Simulation summary

r2SCAN predicts that Sr2Pb3 (P4/mbm, #127) has a bare intraband plasma frequency ħω_p of 3.90 eV, a minimum Drude plasma frequency over polarization directions of 3.60 eV, a lowest plasmon frequency of 10.55 eV, a plasmonic figure of merit −ε′/ε″ at 633 nm of 0.21, a solar absorptance of an opaque sample of 45 % and a daylight transmittance of a 10 nm film of 32 %. HSE06 predicts that Ba3MnSn2O9 (P-3m1) has a computed band-gap energy of 2.1 eV. HSE06 predicts that an interstitial sodium impurity at the film-substrate interface of Si0.75Ge0.25 on Si(110) (areal density 1.19 × 10¹⁴ cm⁻²) (remark: the alloy is an ordered stand-in) has an energy difference, interstitial in the Si interior minus principal interface site of 0.15 eV, an energy of an interstitial at the interface relative to the main interface site of 0.00 eV and an E_rel of an interstitial in the Si0.75Ge0.25 interior vs. the main interface site of -0.01 eV. r2SCAN+U+rVV10 predicts that C7H13FeNO9 (P-1, #2) has a C44 of 26.3 GPa, a C55 of 16.6 GPa, a C66 of 9.6 GPa, a C14 of 0.4 GPa, a C15 of 5.7 GPa and a C16 of 0.4 GPa. HSE06 predicts that Rb2MoIBr5 (I4mm, #107) has a computed band-gap energy of 1.1 eV. r2SCAN + spin-orbit coupling gives CrFe5Pt6 (Cmmm) a spin magnetisation of 1.00 T. r2SCAN predicts that Hf5ZrN6 (C2/m, #12) has a free-carrier plasma frequency of 7.68 eV, a Fermi-surface rms average of v_F of 9.46 ×10⁵ m/s, a ρ·λ of 8.27 ×10⁻¹⁶ Ω m², a minimum plasma energy ħω_p of 7.46 eV, a Drude plasma energy (maximum over directions) of 7.96 eV and a product of bulk resistivity and mean free path (ρ_0λ) along the optimal axis of 7.70 ×10⁻¹⁶ Ω m². r2SCAN+rVV10 predicts that glassy Ge–Se (47 at.% Ge and 53 at.% Se) (remark: a learned potential made the glass) has a mass density of 4.69 g/cc. r2SCAN gives K3Np2TiS6 (C2/m, #12) a m_e* (DOS) of 0.66 m_0, an effective density of states at the conduction band edge at 300 K of 1.3e+19 cm^-3, an energy separation to the next conduction band of the same spin of 0.23 eV, a spin splitting between the conduction band edges of 0.61 eV, a hole mass of 1.6 m_0 and a DOS effective mass m*_DOS (holes) of 1.3 m_0. r2SCAN predicts that La4Pd3Sn4 (R3, #146) has a ρ of 7.60 g/cc, an energy above the convex hull of competing phases of 198 meV atom⁻¹, a cohesive energy of 4.51 eV atom⁻¹ and a density of states at the Fermi energy of 0.69 per eV per atom. r2SCAN predicts that BaSrSi (Pnma) has an electron effective mass along b of 0.082 m_0, a m_e*[100] of 0.39 m_0 and an electron effective mass along c of 0.48 m_0. r2SCAN gives Rb2EuGaSi4O12 (C2/c) a per-atom electron population of the occupied O(2p) states of 5.1 and a normalized first moment of the occupied O 2p projected density of states about the VBM of -2.98 eV. r2SCAN+rVV10 gives RbTlBiBr6 (P312, #149) a nearest-neighbour Bi–Br distance of 2.87 Å, a nearest-neighbour Tl–Br distance of 2.97 Å and a nearest-neighbour Rb–Br distance of 3.38 Å. r2SCAN+U gives CoMnTeO6 (P42nm, #102) a mean local plus induced spin moment per Co atom of 3 μB and a mean local plus induced spin moment per Mn atom of 3 μB. r2SCAN predicts that Hf2Au6Ga (C2/m, #12) has a magnitude of C_Q(Ga) of 9.08 MHz and a highest Ga NQR frequency of 4.61 MHz. r2SCAN gives SnSi(PO4)2 (C2/m) (remark: has imaginary modes) an electronic part of the relative permittivity (ε_el) of 3.33, an optical refractive index of 1.82, an optical anisotropy Δn of 0.037, an optical reflectivity at photon energies below E_g of 0.085, an electronic contribution to the polarizability of 14.6 Å³ per formula unit and a highest polar LO phonon frequency of 1248 1/cm. When CaF2 (Fm-3m) is measured, the volume is 13.50 Å³/atom (100 K, diffraction). r2SCAN gives CaF2 (P42/mnm) a mean atomic volume of 16 Å3/atom. r2SCAN with HSE06 band edges predicts that a vacant oxygen site in magnetoplumbite-type strontium hexagallate (Wyckoff position 6h (0.82, 0.64, 0.25)) (remark: further charges may be stable; By its imaginary polar vibration the perfect crystal would distort at 0 K, and these numbers are for the undistorted form) has a number of unpaired electrons in the +2 charge state of 0.00, a number of unpaired electrons in the +1 charge state of 1 and a number of unpaired electrons in the 0 charge state of 0.00. HSE06 gives BaCa2SeO6 (R-3, #148) (ε_biax = -1% in the (0001) plane) a frequency of the lowest Γ-point optical mode (negative values denote imaginary frequencies) of 94.06 1/cm. r2SCAN predicts that LaZnSi2 (I41/amd) has a ΔE_f of -0.5 eV atom⁻¹. r2SCAN + spin-orbit coupling predicts that AuAsTeO6 (P-31c, #163) (remark: The undoped crystal's own electrons and holes change the coefficient by 10 μV/K or more up to 10²¹ per cm³ at 300 K, up to 10²¹ at 600 K and up to 10²¹ at 900 K, and the second set's often at heavier doping and lower temperature too. Those values, of which some even have their sign reversed, hang on the overlap, and on giving electrons and holes the same relaxation time. r2SCAN can close a real gap) has an intrinsic carrier concentration at 300 K of 2.3e+20 cm^-3, an intrinsic carrier concentration at 600 K of 3.2e+20 cm^-3 and an intrinsic carrier concentration at 900 K of 4.1e+20 cm^-3. r2SCAN predicts that NaCaSiO3(OH) (P21, #4) has a Fröhlich coupling constant α for electrons of 2.89, a polaronic binding energy of a conduction electron of 184 meV, an e⁻ polaron eff. mass of 0.86 m_0, a valence-band Fröhlich constant of 11.3 and a mean energy of the longitudinal polar phonons of 61 meV. In experiments on GeTe (R3m), the density is 6.14 g/cm³ and the cohesive energy is 589 kJ/mol (heats of formation). r2SCAN+rVV10 gives GeTe (R-3m) a ρ of 5.84 g/cc, a cohesive energy of 3.35 eV atom⁻¹ and a density of states at the Fermi energy of 0.034 per eV per atom. r2SCAN+SOC gives Pd3FeZn2 (P4/mmm) a magnetization M of 0.6 μB/atom.